The electron affinity of barium is 0.14 eV. The electron affinity of lanthanum is 0.56 eV. The element cerium has an electron affinity of 0.60 eV. The electron affinity of praseodymium is 0.11 eV. The measured electron affinity of neodymium is 0.097 eV. Tables give the electron affinity of europium as 0.12 eV. The measured electron affinity of gadolinium is 0.21 eV. In the gas phase, terbium has an electron affinity of 0.13 eV as a free atom. The electron affinity of dysprosium is 0.015 eV. The electron affinity of ytterbium is not positive, as its atom forms no stable anion.